Computed values

* NdCuSb2 in P4/nmm: r2SCAN a-axis resistivity at 300 K 16 μΩ cm, c-axis resistivity at 300 K 160 μΩ cm
* Bi2HfMgNi2 in Fdd2, neutral Hf vacancy (VHf), 24-atom cell, from the pure elements: r2SCAN+rVV10 formation energy 2.48 eV
* N2WZn in P63mc: LDA mean density of states in a window of roughly ±0.2 eV centred on E_F 0.032 states/eV per atom
* Ag2ZnSiS2TeSe in Cm: r2SCAN density ρ 5.083 g/cm3, mean nearest-neighbor separation 2.346 angstrom, a-axis lattice constant 8.052 angstrom, unit-cell parameter b 7.634 angstrom, lattice parameter c 7.347 angstrom, conventional-cell β 123.0 °
* At3Bi in R-3: rev-vdW-DF2 calculated E_g^dir 1.804 eV
* GeZr3 in P42/n: r2SCAN elastic stiffness C11 194 GPa, elastic stiffness C12 83.4 GPa, elastic stiffness C13 69.7 GPa, elastic stiffness C33 207 GPa, elastic stiffness C44 49.9 GPa, elastic stiffness C66 63.2 GPa
* BaAgZn2Ga in Imm2, at 1 GPa: r2SCAN+SOC V/N 22.2 Å³ per atom
* Ni9Tc7 in I4/mmm, (101)-oriented surface: r2SCAN E_surf 2.65 J/m2
* CrO6TaTi in P-31c: r2SCAN+U O 2p orbital occupancy per atom 4.9, occupied O 2p band center relative to the valence band maximum -3.07 eV
* GeV2S4 in C2/m: r2SCAN elastic stiffness C44 50.5 GPa, elastic stiffness C55 43.0 GPa, elastic stiffness C66 41.3 GPa, elastic stiffness C15 -1.6 GPa, elastic stiffness C25 4.9 GPa, elastic stiffness C35 2.4 GPa
* CdCl4Na2 in C2/m: r2SCAN calculated energy gap 4.10 eV
* CuPt3Sc4 in Pm: r2SCAN V_zz(Cu) -4.96 ×10²¹ V/m², η of the EFG at Cu 0.39, magnitude of C_Q(Cu) 26.4 MHz, frequency of the uppermost Cu NQR line 13.5 MHz
* C10H10Cl4N2Pt in C2/m, at 6 GPa: r2SCAN+D3(BJ) a-axis lattice constant 9.275 angstrom, unit-cell parameter b 11.20 angstrom, lattice parameter c 6.561 angstrom, density ρ 3.175 g/cm3, mean nearest-neighbor separation 1.314 angstrom, shortest C–X distance (X in the first shell) 1.073 angstrom; vs measured: C10H10Cl4N2Pt (C2/m): b = 11.695 Å (single crystal, 173 K, single-crystal X-ray diffraction, on the paper's own axes)
* Al3Hf3NiSi2 in P-62m: r2SCAN average interband contribution to Im(ε) in the 800–2500 nm range 34
* Ba2GeO4 in P21/c, Fe on Ge's site: r2SCAN with HSE06 band edges (remark: further charges may be stable) PL FWHM (300 K, electron capture, initial charge 0) 0.79 eV
* Ta14NbAl in Cmmm: r2SCAN absorption cross section per unit volume of a small sphere in water from 400 to 700 nm 17 μm²/μm³, absorption cross section per unit volume of a small sphere in water from 700 to 1350 nm 4.0 μm²/μm³
* CuPd2Sc in P4/mmm: r2SCAN rigidity modulus 56.9 GPa, modulus of elasticity 152 GPa, Poisson's ratio 0.33, density ρ 8.92 g/cm3, bulk modulus 151 GPa, universal anisotropy index A^U 0.33
* Ca3PtSr in Cmmm: r2SCAN plasma frequency ω_p 2.28 eV, v_F,rms 3.30 ×10⁵ m/s, product of resistivity and mean free path 33.6 ×10⁻¹⁶ Ω m², lowest free-carrier plasma energy 2.15 eV, Drude plasma energy (maximum over directions) 2.42 eV, resistivity–mean free path product along the best axis 30.8 ×10⁻¹⁶ Ω m²
* arsenopyrite-type AsFeTe, at 600 K: r2SCAN phononic part of the thermal conductivity 8.5 W/(m·K), κ_lat without phonon-isotope scattering 8.7 W/(m·K), lattice thermal conductivity at a grain size of 100 nm 5.6 W/(m·K), lattice component of thermal diffusivity 3.8 mm²/s, ρc_v 2.26 MJ/(m³ K), specific-heat-weighted anharmonic phonon linewidth in percent of frequency 0.81
* In6NP5 in P3m1: PET-MAD-S 1.6 (machine-learned potential) elastic constant C44 28.48 GPa, VRH Poisson's ratio 0.300, Vickers hardness H_V from an empirical formula 4.909 GPa, longitudinal sound speed in the polycrystalline material 4.788 km/s, transverse wave speed c_T in a polycrystalline solid 2.558 km/s, θ_D^el 295.4 K
* Ga3AlN2P2 in Amm2, neutral P-on-Al antisite, 32-atom cell: MS1 calculated maximum bandgap in the neighbourhood of the Fermi energy 0.260 eV, calculated highest occupied to lowest unoccupied eigenvalue gap 0.260 eV
* AgCuSc2Se4 in I-42m, -0.75% uniaxial strain along [001]: AM05 strain-induced change in total energy 0.112 meV/atom, uniaxial stress (+ tensile, − compressive) -0.161 GPa
* Mg2Pd3Sn2 in R3m: r2SCAN plasma frequency ω_p 5.77 eV, v_F,rms 7.76 ×10⁵ m/s, product of resistivity and mean free path 12.5 ×10⁻¹⁶ Ω m², lowest free-carrier plasma energy 5.13 eV, Drude plasma energy (maximum over directions) 6.07 eV, resistivity–mean free path product along the best axis 11.7 ×10⁻¹⁶ Ω m²
* MgSb in Pbca, 121Sb Mössbauer spectrum: r2SCAN+rVV10 antimony isomer shift referenced to InSb 0.22 mm/s, eQV_zz(Sb) -18.14 mm/s, V_zz(Sb) 41.4 ×10²¹ V/m², η of the EFG at Sb 0.07
* CeNa3Se6U2 in C2/m: r2SCAN+rVV10 shifted to the HSE06 gap static refractive index n(0) 2.93, ε_∞ 8.59, RI at 589 nm 2.08, long-wavelength Δn 0.832, optical anisotropy Δn (589 nm) 0.446, absorption threshold for vertical transitions at α = 1 μm⁻¹ 0.90 eV
* In3AlN4 in Cm, C on N's site, site 2a at 0.2 0 0.22: HSE06 (remark: further charges may be stable) (3+/-) charge transition level above the VBM 0.95 eV, (3+/-) charge transition level below the CBM 0.46 eV
* MoRh5Ti6 in Cmmm, (100)-oriented surface: r2SCAN E_vac − E_F 4.45 eV
* ClRhTe in C2/m: r2SCAN+rVV10 V/N 23.3 Å³ per atom
* La2Cu2O5 in P2/c: r2SCAN+U (remark: not an altermagnet) degree of spin polarisation of a current flowing in the best direction 0.00 %, maximum altermagnetic splitting ΔE_max 0.00 eV, mean altermagnetic spin-splitting energy ⟨ΔE⟩ 0.000 eV
* N3Zr4 in Cmmm, -1.2% biaxial strain in the (001) plane: r2SCAN mean density of states in a window of roughly ±0.2 eV centred on E_F 0.372 states/eV per atom, strain-induced change in total energy 5.652 meV/atom, ⟨σ_∥⟩ (tension positive) -5.172 GPa
* orthorhombic LaYO3 in Pnma, Zr on Y's site: HSE06 (+/0) charge transition level above the VBM 5.38 eV, (+/0) charge transition level below the CBM 0.95 eV, (0/2-) charge transition level above the VBM 5.47 eV, (0/2-) charge transition level below the CBM 0.86 eV, (2-/3-) charge transition level above the VBM 5.59 eV, (2-/3-) charge transition level below the CBM 0.74 eV
* FeLu6Sb2 in P-62m: r2SCAN + spin-orbit coupling Fe orbital moment for magnetization along the a axis 0.043 μ_B